Computed values

compound & symmetry & functional & remark & result & experiment \\
\hline
L12-ordered CoPd₃ & - & r2SCAN meta-GGA & - & ρ 11 g/cm^3 & - \\
LaBiO₄ (lanthanum bismuth oxide) & P2₁/c & r2SCAN meta-GGA & - & ρ 7.77 g/cm^3; cohesive energy Ec 5.07 eV/atom & - \\
AlBiO4 & Cmmm & r2SCAN meta-GGA & - & ρ 7.421 g/cm^3; avg. NN distance rNN 1.943 Å; cell length a 6.471 Å; lattice parameter b 6.556 Å; unit-cell parameter c 3.164 Å; mean bond length between the Al site and its 6 nearest neighbours 1.938 Å & - \\
AsBiO₄ & C2/c & r²SCAN+rVV10 & - & ρ 8.59 g/cm^3; E_compound − E_competing phases 127 meV per atom; cohesive energy Ec 4.21 eV/atom & AsBiO4 (phase not stated): density 7.14 g/cm³ \\
a-Ge₄₉Si₈Te₂₉Se₁₄ & - & r²SCAN+rVV10 & a learned potential made the glass & mass density 5.054 g/cm^3; elastic modulus (E) 36.929 GPa; ⟨CN⟩ 3.160; average bond length 2.552 Å; ΔE_form 0.021 eV/atom & - \\
RuAsP & Pmn21 & r2SCAN meta-GGA & - & ρ 7.30 g/cm^3; E_compound − E_competing phases 6 meV per atom; cohesive energy Ec 4.75 eV/atom & RuAsP (loellingite, Pnnm): density 7.41 g/cm³ (298 K) \\
CaTiAs₂ (calcium titanium arsenide) & R3̄m & r2SCAN meta-GGA & - & ρ 4.67 g/cm^3; E_compound − E_competing phases -10 meV per atom; cohesive energy Ec 4.31 eV/atom; electronic DOS g(EF) 0.20 per eV per atom & - \\
Al₁₇H₃P₁₈ & R3m & r2SCAN meta-GGA & - & ρ 2.26 g/cm^3; cohesive energy Ec 4.04 eV/atom & - \\
Hf₂Si (hafnium silicide) & I4/mcm & GGA-PBEsol & - & ρ 11.73 g/cm^3; E_compound − E_competing phases -67 meV per atom; electronic DOS g(EF) 0.43 per eV per atom & density 11.7 g/cm³ (tetragonal, calculated from lattice constants) \\
amorphous Al36Si36Mg28 oxide & - & a learned potential & - & mass density 2.646 g/cm^3; atomic number density ρ0 78.949 atoms/nm³; average cation coordination 4.310 & - \\
Zr5NbPd4 & P4/mmm & r2SCAN meta-GGA & - & ρ 8.55 g/cm^3 & - \\
Ta₃GaSi (tantalum gallium silicide) & Pmc2₁ & r2SCAN meta-GGA & - & ρ 13.29 g/cm^3; E_compound − E_competing phases 28 meV per atom; cohesive energy Ec 6.79 eV/atom; electronic DOS g(EF) 0.25 per eV per atom & - \\
amorphous Ge31Si26Se22Te21 & - & r²SCAN+rVV10 & a learned potential made the glass & mass density 4.425 g/cm^3; elastic modulus (E) 36.444 GPa; ⟨CN⟩ 3.147; average bond length 2.478 Å; ΔE_form -0.024 eV/atom & - \\
Zn4Fe4Rh3SbO16 & C2/m & HSE06 hybrid DFT & - & ρ 6.28 g/cm^3; E_compound − E_competing phases 27 meV per atom & - \\
ScTi2B4C & R-3m & r2SCAN meta-GGA & - & ρ 4.29 g/cm^3; E_compound − E_competing phases 2 meV per atom; cohesive energy Ec 6.72 eV/atom; electronic DOS g(EF) 0.21 per eV per atom & - \\
intermetallic CsTa₂₈Nb₁₆Bi₈ & Cmmm & r2SCAN meta-GGA & - & ρ 12.41 g/cm^3; E_compound − E_competing phases 26 meV per atom; cohesive energy Ec 6.54 eV/atom; electronic DOS g(EF) 1.01 per eV per atom & - \\
LaMnSi (lanthanum manganese silicide) & P4/nmm & GGA-PBEsol & - & ρ 6.223 g/cm^3; avg. NN distance rNN 2.598 Å; cell length a 3.980 Å; unit-cell parameter c 7.476 Å; mean bond length between the Si site and its 4 nearest neighbours 2.383 Å & a = 4.181 Å \\
Sr₂PdO₃ (strontium palladium oxide) & Immm & r2SCAN meta-GGA & - & ρ 6.05 g/cm^3; E_compound − E_competing phases -39 meV per atom; cohesive energy Ec 4.98 eV/atom & density 6.06 g/cm³ (X-ray density, X-ray powder diffraction) \\
Ca7MgSi4 & P-43m & r2SCAN meta-GGA & - & ρ 1.959 g/cm^3; avg. NN distance rNN 3.045 Å; cell length a 7.071 Å; average distance from Mg to its 4 nearest neighbors 3.010 Å; average distance from Ca to its 4 nearest neighbors 3.070 Å & - \\
Cu₃O₄P & I4̄2m & r2SCAN meta-GGA & - & ρ 5.32 g/cm^3 & - \\
CsCo2As2 & P-3m1 & r2SCAN meta-GGA & - & ρ 5.89 g/cm^3; E_compound − E_competing phases 179 meV per atom; cohesive energy Ec 3.37 eV/atom; electronic DOS g(EF) 0.35 per eV per atom & - \\
Sc₃AlN₄ (scandium aluminum nitride) & P4̄3m & HSE06 hybrid DFT & - & ρ 3.392 g/cm^3; avg. NN distance rNN 2.000 Å; cell length a 4.742 Å; average distance from Al to its 4 nearest neighbors 1.945 Å; average distance from Sc to its 4 nearest neighbors 2.092 Å & - \\
YB2C2 & P4/mbm & r2SCAN meta-GGA & - & ρ 4.38 g/cm^3; E_compound − E_competing phases -48 meV per atom; cohesive energy Ec 6.88 eV/atom; electronic DOS g(EF) 0.18 per eV per atom & - \\
BaHfO₆SrZr & F4̄3m & r²SCAN+rVV10 & - & ρ 6.85 g/cm^3; E_compound − E_competing phases 27 meV per atom; cohesive energy Ec 7.06 eV/atom & - \\